Formula, Symmetry, System, lab value, Theory, Result
In6WO12, R-3, compare: mixture, volume 12.19 Å³/atom (diffraction), DFT (LDA), V_LDA 11.97 Å³/atom; E_form calculated within the LDA -1.996 eV/atom
NbPS, Immm, compare: mixture, volume 16.08 Å³/atom (diffraction), DFT (LDA), V_LDA 15.53 Å³/atom; E_form calculated within the LDA -0.986 eV/atom
orthorhombic barium monosilicide (BaSi), "Cmcm, no. 63", compare: elements, "volume 30.97 Å³/atom (diffraction), formation enthalpy -0.519 eV per atom (by Knudsen effusion)", DFT (LDA), V_LDA 29.10 Å³/atom; E_form calculated within the LDA -0.520 eV/atom
orthorhombic YFe10Ge2 (yttrium iron germanide), "Immm, no. 71", compare: mixture, -, DFT (LDA), V_LDA 11.92 Å³/atom; E_form calculated within the LDA -0.069 eV/atom; LDA max. site moment 2.01 μ_B
orthorhombic scandium monogermanide (ScGe), "Cmcm, no. 63", compare: elements, -, DFT (LDA), V_LDA 17.99 Å³/atom; E_form calculated within the LDA -0.942 eV/atom
monoclinic Y4Ga2O9 (yttrium gallium oxide), "P2_1/c, no. 14", compare: mixture, -, DFT (LDA), V_LDA 13.45 Å³/atom; E_form calculated within the LDA -3.342 eV/atom